Within hybrid DFT (HSE06), Ca₃Cd₂P₄ (C2/m) is found to have a calculated least direct gap of 0.26 eV, a calculated band gap with spin-orbit coupling of 0.22 eV and a calculated least direct gap with spin-orbit coupling of 0.26 eV.
CdI2-type tin diselenide (temperature: 300, bands: hse06, carriers: electrons, doping: 19) was studied in AMSET without the carriers' screening of phonons (r2SCAN's bands fitted to HSE06's, with spin-orbit coupling), where its mobility of electrons at 300 K by AMSET equals 131 cm²/(V s), its mobility of electrons at 300 K by AMSET along the second-best axis equals 132 cm²/(V s), its share of polar phonons in the pure crystal's scattering of electrons at 300 K equals 94 %, its rate at which polar phonons scatter electrons in the pure crystal at 300 K equals 44.1 per ps, its mobility with 10¹⁹ electrons per cm³ at 300 K by AMSET equals 95 cm²/(V s) and its conductivity with 10¹⁹ electrons per cm³ at 300 K by AMSET equals 152 S/cm. When SnSe2 (P-3m1) is measured, the electron mobility is 27 cm²/(V s) (trigonal).
Within DFT (r2SCAN), the (1 0 0) face of Gd₃BiO₃ (C2/m) is found to have a work function of 2.26 eV.
Within r2SCAN+rVV10, ZrN (100) on HfC (100) is found to have a work of separation of 4.28 J/m², a shortest distance across of 2.25 Å and a contact potential of -1.95 eV.
Neutral interstitial H (Hᵢ) in BaMnS₂O₈ (R3̄) (36-atom cell) was studied in PBEsol+DMFT, where its largest lasting moment of a d shell in the paramagnet equals 4.887 μB and its largest instantaneous moment of a d shell equals 4.899 μB.
niobium monosulfide (NbS) (P6̄m2) was studied in DFT-PBEsol, where its volume equals 15.2 Å³ per atom. Experiment gives it a volume of 15.55 Å³/atom (diffraction).
Within r2SCAN+U, CuAu₂F₁₂ (C2/c) is found to have a nearest neighbours (Au–F) of 1.88 Å and a nearest neighbours (Cu–F) of 1.94 Å.
silver copper sulfide (AgCuS) (Fddd) was studied in DFT (r2SCAN), where its field gradient Vzz (S) equals 4.31 ×10²¹ V/m², its field gradient's asymmetry (S) equals 0.31, its quadrupole coupling size (S) equals 7.24 MHz and its highest NQR line (S) equals 3.68 MHz.
Mg₂AgB₂ (R3̄m) (spin-orbit: if heavy) was studied in r2SCAN with the coupling to phonons, where its Sommerfeld coefficient γ in r2SCAN, with any correction for spin-orbit coupling equals 4.90 mJ/(mol K²).
Within DFT (r2SCAN), Y2Au5Al3 (Cmc21) is found to have a states at the Fermi level per eV per atom of its element (Y 4d) of 0.70, a states at the Fermi level per eV per atom of its element (Au 5d) of 0.092 and a states at the Fermi level per eV per atom of its element (Al 3p) of 0.45.
Within DFT (r2SCAN), Ta₃VMo₂ (P4/mmm) is found to have a states at Fermi level with spin-orbit coupling of 0.83 per eV per atom.
TiNb₂CN₂ (I4mm) was studied in TM, where its formation energy equals -1.20 eV per atom.
CsRbZnF5 (Pmmm) was studied in DFT (r2SCAN), where its energy above hull equals 0.0 meV/atom, its cohesive energy equals 3.46 eV/atom and its density equals 3.98 g/cm³.
delta′-NbN (P63/mmc) (+2.25% shear strain between [0001] and [1-100]) was studied in hybrid DFT (HSE06), where its calculated band gap equals 0.00 eV. In experiments on unstrained NbN (phase not stated), the band gap is 0 eV (a metal, no gap).
Sr₂CuNiN₂ (Pmmm) was studied in DFT (r2SCAN), where its shear modulus equals 47.3 GPa, its Young's modulus equals 122 GPa, its Poisson ratio equals 0.29, its density equals 5.32 g/cm³, its hydrostatic bulk modulus equals 95.1 GPa and its universal anisotropy index equals 1.2.
Within DFT (r2SCAN), K3NaHf2S6 (C2/m) is found to have an electron mass (at 18° from the normal to the bc plane) of 0.80 m_e, an electron mass (along b) of 1.2 m_e and an electron mass (at 18° from c) of 1.4 m_e.